Task: estimate the r2SCAN+D4 result for lithium sulfide (Li₂S) (#194).
Answer: incompressibility 41 GPa
Measurements on Li2S (Fm-3m) find a bulk modulus of 41 GPa.

Task: estimate the r²SCAN result for AuP₂ (#65).
Answer: g(E_F) 0.39 per eV per atom

Q: What does r2SCAN+rVV10 give for Ti2Ni3Si4 (Cmce)?
A: The formation enthalpy is -0.73 eV atom⁻¹.

Q: What does r2SCAN shifted to the HSE06 gap give for calcium acid pyrophosphate (CaH₂P₂O₇) (#15)?
A: The photon energy hν at the 1 per micron onset of direct absorption is 8.17 eV, the calculated absorption edge offset above E_g is 0.47 eV, the photon energy hν at the 10 per micron onset of direct absorption is 9.38 eV, the α_direct at λ = 589 nm is 0.00 per μm and the ideal solar cell efficiency for a 0.5 μm thick absorber with direct absorption only is 0.0 %.

Task: estimate the r2SCAN shifted to the HSE06 gap result for Y2MoO3(SeO3)3 (P-1).
Answer: refractive index n (λ → ∞) 2.04, clamped-ion dielectric permittivity ε(∞) 4.17, refractive index at 589 nm 2.09, long-wavelength birefringence 0.151, optical birefringence at 589 nm 0.178 and constringence 27

Task: estimate the r²SCAN result for MoNiRhPt (I-4m2).
Answer: formation enthalpy -0.24 eV atom⁻¹

Task: estimate the HSE result for an arsenic atom occupying a sulfur lattice site (As_S) in hafnium trisulfide (HfS₃) (#11) (site 2e at 0.03 0.25 0.83).
Answer: acceptor level (0/−) above E_v 1.31 eV and acceptor level (0/−) below E_c 0.66 eV

Q: What does r2SCAN with HSE06 band edges give for a missing germanium atom (V_Ge) in copper cadmium germanium selenide (Cu₂CdGeSe₄) (#31) (remark: further charges may be stable)?
A: The unpaired-spin count for q = +2 is 0.00, the unpaired-spin count for q = +1 is 1, the unpaired-spin count for q = -1 is 1 and the unpaired-spin count for q = -2 is 0.00.

Task: estimate the HSE result for an interstitial cobalt atom (Coᵢ) in amorphous aluminum-hafnium-oxygen (25 at.% Al, 12.5 at.% Hf and 62.5 at.% O) (remark: this method missed its lab check; a learned potential made the glass; only 2 of 6 sites gave a value).
Answer: trap level σ over sites (vertical transition +1 → 0, energies from E_v) 0.09 eV

Q: What does r²SCAN give for SrMgSn (#129) (remark: metallic, and in good metals electrons carry most of the heat)?
A: The Pugh ratio (K/G) is 1.36, the longitudinal speed of sound is 4.26 km/s, the transverse sound velocity is 2.59 km/s, the average sound velocity is 2.86 km/s, the Debye temp. is 274 K and the amorphous limit of the lattice thermal conductivity is 0.54 W/m·K.

Q: What does HSE give for the complex formed by an aluminum atom occupying a silicon lattice site and a missing oxygen atom (Al_Si–V_O) in zirconium silicate (ZrSiO₄) (#141) (remark: shallow levels aren't counted)?
A: The upper limit of the stable charge-state range is 2 e and the lowest stable charge state is -2 e.

Task: estimate the WC result for B2 NiTi (at 8 GPa).
Answer: volume per atom 12.6 A^3/atom
As measured, NiTi (P21/m) at ambient pressure has a volume of 13.69 Å³/atom (diffraction).